Computed values

With DFT (PBE), we obtain for the (100) facet of cubic Co₃Si in Pm3̄m a surface energy σ of 2.16 J/m². Calculations on rock-salt CaSe in Fm3̄m ((001)-plane biaxial strain: +2%, cell clamped out of plane) with DFT (PBE) yield a strain energy of 7.027 meV per atom and a ⟨σ∥⟩ (tension positive) of 2.193 GPa. With optB88-vdW, we obtain for a sheet of ZnSiS3 in R3m (3 layers) an energy of cleavage of 0.50 J/m². Calculations on monoclinic FeCrF₆ in P2₁/c with HSE06 hybrid DFT yield a V/N of 13.0 Å³ per atom. Calculations on half-Heusler LiMgBi with r2SCAN meta-GGA yield an ion-clamped dielectric constant (r²SCAN) of 9.76. Calculations on tetragonal CoNi₂Be₅ in P4/mmm with r2SCAN meta-GGA yield a total magnetic moment per atom of 0.00 Bohr magnetons per atom. With r2SCAN+rVV10, we obtain for orthorhombic Ba₂Pb in Pnma an electron effective mass for density of states calculations of 0.38 m₀, a smallest principal value of the conduction-band effective mass tensor of 0.17 m₀, an electron effective mass in the heaviest direction of 0.72 m₀, an energy of the next band above the CBM at the same k-point, relative to the CBM of 0.36 eV, a valence-band DOS effective mass of 0.66 m₀ and a smallest principal effective mass of holes of 0.22 m₀. Calculations on tetragonal TiSi₃C₄ in P4̄m2 ((001)-plane biaxial strain: +2%, cell clamped out of plane) with DFT (PBEsol) yield an average distance from each atom to its closest neighbor of 1.931 Å, a minimum first-shell distance around Si of 1.912 Å and a d_max from Si to its first coordination shell of 1.935 Å. Calculations on monoclinic BiRhTe₂ in P2₁/m with r2SCAN+rVV10 yield a total magnetic moment per atom of 0.00 Bohr magnetons per atom. With DFT (PBE), we obtain for tetragonal MgHg₂S₃ in I4̄m2 a heat of formation of -0.55 eV atom⁻¹. With r2SCAN+rVV10, we obtain for orthorhombic Au₃Tl₂Te₂ in Pmmn a calculated density of 10.81 g cm⁻³, a cohesion energy of 3.17 eV atom⁻¹ and a N(EF) of 0.236 per eV per atom. With r2SCAN meta-GGA, we obtain for rock-salt ZrS a heat of formation of -1.56 eV atom⁻¹. With HSE06 hybrid DFT, we obtain for monoclinic CrV₃AsSe₃ in Pm a calculated energy band gap of 0.95 eV. Calculations on monoclinic Hg₂SO₄ in P2/c with r2SCAN+D4 yield a wavenumber of the softest optical phonon of 31 cm^-1, a top of the phonon spectrum at Γ with the LO–TO correction applied of 1232 cm^-1, a summed width of the hyperbolic frequency windows of 384 cm^-1 and a frequency of the softest polar mode of 31 cm^-1. Calculations on hexagonal Be in P6₃/mmc (uniaxially strained by +2.4% along [0001]) with optB88-vdW yield a V/N of 8.1 Å³ per atom. In the lab, unstrained Be (P63/mmc) shows a volume of 8.11 Å³/atom (diffraction). Calculations on RhNiCu in Imm2 with DFT-LDA yield a DOS within ~0.4 eV of EF of 1.417 states/eV per atom, a spin polarization around the Fermi energy of -21.07 % and a maximum local spin moment of 0.532 μ_B. With r2SCAN meta-GGA, we obtain for half-Heusler LiAuSb a calculated density of 8.53 g cm⁻³, a decomposition energy (negative if stable) of -90 meV per atom and a N(EF) of 0.38 per eV per atom. With G0W0@r2SCAN, we obtain for Rb3CuC4 in R-3m (start: r²SCAN) a minimum direct band gap Eg (G0W0 on r2SCAN) of 4.72 eV and a minimum direct gap minus fundamental gap from G0W0 on top of r2SCAN of 0.03 eV. Calculations on Cs2LiCo(CN)6 in Fm-3m with r2SCAN+rVV10 yield a heat of formation of -0.27 eV atom⁻¹. Calculations on SnSi2 in C2/m (+1% uniaxial strain along [001]) with DFT (PBEsol) yield a calculated energy band gap of 0.00 eV. With r2SCAN+rVV10, we obtain for monoclinic K₂S₂O₅ in P2₁/m a total magnetic moment per atom of 0.00 Bohr magnetons per atom. With RPBE+D3, we obtain for an atomically thin sheet of monoclinic As₂Se₃ in C2/m (2-layer slab) (remark: doubtful: the k-points may have missed a band edge, or a crossing of bands) a VBM depth below vacuum of 5.07 eV. With VASP (PBEsol), we obtain for the Fe Σ5(310) grain boundary co-doped with B and Y an EGB of -1.21 J/m², an E_seg of -2.18 eV per solute and a grain boundary expansion of 1.15 Å. With DFT (PBE), we obtain for rhombohedral Hf₂MnCo₃ in R3̄m a calculated density of 11.74 g cm⁻³, a decomposition energy (negative if stable) of -18 meV per atom, a cohesion energy of 5.65 eV atom⁻¹ and a N(EF) of 1.26 per eV per atom.